WAs2 (C2/m)
functional: DFT-r2SCAN
formation energy from the elements: -0.07 eV atom⁻¹

K2LuZn3Ge3 (No. 156)
functional: DFT-PBEsol
atomic volume: 24.1 Å³/atom

Mn2FeOF5 (No. 8)
functional: r2SCAN+rVV10
formation energy from the elements: -2.60 eV atom⁻¹

GaBP2 (No. 115), (001) biaxial strain, ε∥ = +3%, ε⊥ = 0
functional: SevenNet-l3i5 (machine-learned potential)
energy relative to the unstrained structure: 23.50 meV per atom
mean in-plane stress σ∥ (positive = tensile): 7.643 GPa

Li2MgAs2 (No. 113)
functional: HSEsol
density: 3.13 g cm⁻³
E_hull (compound itself excluded from the hull): 174 meV per atom

RbTl3Cr2O8 (No. 11)
functional: DFT-r2SCAN
high-frequency dielectric constant ε∞ (r2SCAN): 4.28

bismuth chloride (No. 163)
functional: r2SCAN+D4
closest approach in energy of the top valence band to the next lower band around the VBM: 0.50 eV
hole effective mass in the lightest direction: 0.60 mₑ
maximum eigenvalue of the hole effective-mass tensor: 0.66 mₑ
separation ΔE between the top valence band and the next lower band at the hole band edge: 0.72 eV
averaged effective mass of the heavier carrier type (electron or hole): 0.62 mₑ
mean effective mass ratio max(me*, mh*)/min(me*, mh*): 1.06

FeNi2B3 (No. 12)
functional: MACE-MPA-0 (machine-learned potential)
lowest Γ-point phonon frequency excluding acoustic modes (imaginary reported as negative): 131.2 cm⁻¹

titanium phosphide (No. 194)
functional: DFT-r2SCAN
unscreened plasma frequency ωp from the r²SCAN functional: 2.86 eV
r2SCAN resistivity of a square wire of width 8 nm at room temperature: 43.7 uOhm cm
phonon-limited resistivity at 77 K from the Ziman formula (r2SCAN): 2.12 uOhm cm
temperature coefficient of the phonon-limited resistivity at room temperature in r2SCAN: 0.41 % per K
Drude relaxation time at room temperature (r2SCAN): 21.6 fs
maximum-to-minimum directional resistivity ratio: 1.44

ordered W0.5Mo0.5SSe (No. 8), free-standing 2D crystal, 1-layer
functional: HSE06@PBE
theoretical band gap Eg: 2.29 eV
expt.: W0.5Mo0.5SSe (alloy, P63/mmc): optical gap = 1.74 eV (nanostructure, UV-Vis absorbance)

β-Sn (I41/amd), +1.5% biaxial strain in the (001) plane
functional: GFN1-xTB (tight binding)
lowest Γ-point phonon frequency excluding acoustic modes (imaginary reported as negative): -57.69 cm⁻¹

hcp silver, at 4.5 GPa
functional: SCC-DFTB (tight binding)
lowest Γ-point phonon frequency excluding acoustic modes (imaginary reported as negative): 38.48 cm⁻¹

B2 MgTl
functional: DFT-PBEsol
remark: without LO-TO splitting
ω_max(Γ): 151 cm⁻¹

layer of Al9Ga12In15N36 10 nm thick containing beryllium impurities
functional: VASP (HSE06 on PBE+U geometries)
energy of the defect level above the VB edge: 0.9860 eV
base-10 logarithm of the SRH lifetime τ_SRH: -8.11 s
log₁₀ IQE at 10 A/cm²: -0.856 %

YNi3Si2 (P6/mmm)
functional: DFT-PBE
magnetization M: 0.00 μB per atom

TiWN (No. 109)
functional: PET-OMat-S (machine-learned potential)
lowest Γ-point phonon frequency excluding acoustic modes (imaginary reported as negative): 108.5 cm⁻¹